Simulation summary

Task: estimate the DFT (r2SCAN) result for double perovskite Ca<sub>2</sub>ScTaO<sub>6</sub>.
Answer: percent change in lattice parameter a per 1% change in volume 0.35, percent change in lattice parameter b per 1% change in volume 0.30 and percent c-axis strain at 1% volumetric strain 0.35

Q: What does hybrid DFT (HSE06) give for interstitial Ge in Y4GeTe4 (C2/m) (remark: further charges may be stable)?
A: The (2+/+) charge transition level above the VBM is 0.14 eV, the (2+/+) charge transition level below the CBM is 0.03 eV, the (+/0) charge transition level above the VBM is 0.17 eV and the (+/0) charge transition level below the CBM is 0.00 eV.

Task: estimate the DFT (r2SCAN) result for K<sub>3</sub>ErY<sub>2</sub>O<sub>6</sub> (#12) (remark: 4f levels left out).
Answer: E_above_hull 1 meV/atom and mass density 4.87 g cm⁻³

Q: What does r2SCAN+rVV10 give for CoSbS (cobalt antimony sulfide) (#198)?
A: The E<sub>f</sub> is -0.39 eV per atom.

Q: What does DFT (r2SCAN) give for CdGa<sub>2</sub>SiAs<sub>4</sub> (#121) (carriers: electrons, per-atom: 0.1)?
A: The T<sub>c</sub> at 0.1 e/atom electron doping (r2SCAN) is 6.7 K, the r2SCAN superconducting transition temperature from anisotropic theory with 0.1 added electrons per atom is 6.9 K, the λ (r2SCAN, electron doping of 0.1 e/atom) is 1.06 and the ω<sub>log</sub> (r2SCAN, electron doping of 0.1 e/atom) is 7.5 meV.

Q: What does r2SCAN+rVV10 give for Cs<sub>2</sub>GeB<sub>4</sub>S<sub>9</sub> (#5)?
A: The effective hole mass along a direction tilted 19° from the normal to the a–b plane is 1.5 m_0, the b-axis hole effective mass is 3.0 m_0 and the hole effective mass at 19° from the a axis is 4.8 m_0.

Q: What does DFT (r2SCAN) give for MgPdPt2 (P4/mmm)?
A: The bulk modulus is 183 GPa.

Task: estimate the r2SCAN+rVV10 result for TiNF (titanium nitride fluoride) (#59).
Answer: b-axis electron effective mass 0.48 m_0 and electron mass parallel to the a-axis 0.54 m_0

Task: estimate the DFT (r2SCAN) result for LaEu<sub>3</sub>Al<sub>8</sub> (#160).
Answer: avg. Bader charge (La) 1.10 e, avg. Bader charge (Eu) 1.06 e and avg. Bader charge (Al) -0.54 e

Q: What does r2SCAN with HSE06 band edges give for S<sub>N</sub> in Li<sub>2</sub>CN<sub>2</sub> (lithium cyanamide) (#139)?
A: The (+/0) charge transition level above the VBM is 2.79 eV, the (+/0) charge transition level below the CBM is 2.10 eV, the (0/-) charge transition level above the VBM is 3.10 eV and the (0/-) charge transition level below the CBM is 1.80 eV.

Task: estimate the hybrid DFT (HSE06) result for Mg<sub>2</sub>BeCdS<sub>4</sub> (#160).
Answer: calculated minimum direct band gap 3.257 eV

Task: estimate the rev-vdW-DF2 result for ordered Zr<sub>1.5</sub>Ti<sub>1.5</sub>TaN (#69).
Answer: E<sub>f</sub> -0.77 eV per atom

Q: What does DFT (r2SCAN) give for Sc4RuAl (C2/c)?
A: The electron occupation of the 3d subshell per scandium atom is 1.8, the scandium 3d band centre (filled states only, Fermi level at zero) is -1.54 eV, the electron occupation of the 4d subshell per ruthenium atom is 7.5, the ruthenium 4d band centre (filled states only, Fermi level at zero) is -2.53 eV, the electron occupation of the 3p subshell per aluminum atom is 2.8 and the aluminum 3p band centre (filled states only, Fermi level at zero) is -1.81 eV.

Q: What does hybrid DFT (HSE06) give for Tl<sub>2</sub>TmNpSe<sub>4</sub> (#10) (remark: 4f levels left out)?
A: The calculated smallest valence-to-conduction band separation at the same k-point is 1.77 eV.

Task: estimate the DFT (r2SCAN) result for Ba<sub>2</sub>NiPd<sub>3</sub>Sb<sub>4</sub> (#115).
Answer: avg. Bader vol. (Ba) 25.8 Å³, avg. Bader vol. (Ni) 17.0 Å³, avg. Bader vol. (Pd) 22.1 Å³ and avg. Bader vol. (Sb) 26.4 Å³

Q: What does hybrid DFT (HSE06) give for O on P's site next to Se on P's site in zinc-blende InP (F-43m) (remark: the host may rearrange around O_P–Se_P(0))?
A: The pairing energy (Fermi level at the conduction band minimum, energy released on pairing) is 0.54 eV and the pairing energy (neutral pair from neutral constituents, energy released on pairing) is 0.54 eV.

Task: estimate the r2SCAN+rVV10 result for C6H5AgN2O2S (P212121).
Answer: electron mass parallel to the a-axis 3.3 m_0, conduction-band effective mass along c 10 m_0 and b-axis electron effective mass 17 m_0

Task: estimate the hybrid DFT (HSE06) result for CoFeS<sub>4</sub> (#14).
Answer: calculated smallest valence-to-conduction band separation at the same k-point 0.80 eV

Q: What does DFT (r2SCAN) give for LiMgAlF<sub>6</sub> (#150) (at 600 K)?
A: The lattice thermal conductivity along the a axis within a single 100 nm grain is 3.0 W/m-K, the phonon thermal conductivity in the b direction inside one 100 nm grain is 3.0 W/m-K and the lattice contribution to the thermal conductivity along c within one grain of size 100 nm is 2.8 W/m-K.

Q: What does PET-MAD-S 1.6 (machine-learned potential) give for Cu<sub>2</sub>In (#63)?
A: The atomic volume is 14.9 Å3/atom.

Task: estimate the hybrid DFT (HSE06) result for Bi<sub>2</sub>CuO<sub>4</sub> (copper bismuth oxide) (#139).
Answer: magnetic moment 0.00 μ_B/atom

Q: What does DFT (r2SCAN) give for Hf<sub>3</sub>Ru<sub>2</sub>Au (#123)?
A: The G-modulus is 75.4 GPa, the elastic modulus (E) is 199 GPa, the lateral contraction ratio ν is 0.32, the mass density is 14.6 g cm⁻³, the B is 185 GPa and the universal anisotropy index A^U is 0.25.

Q: What does r2SCANh give for K<sub>2</sub>AgAs (#63)?
A: The magnetic moment is 0.00 μ_B/atom.

When TmAu (Pm-3m) is measured, the volume is 21.73 Å³/atom (diffraction).
Task: estimate the revPBE+D3 result for CsCl-type TmAu (#221).
Answer: atomic volume 21.3 Å3/atom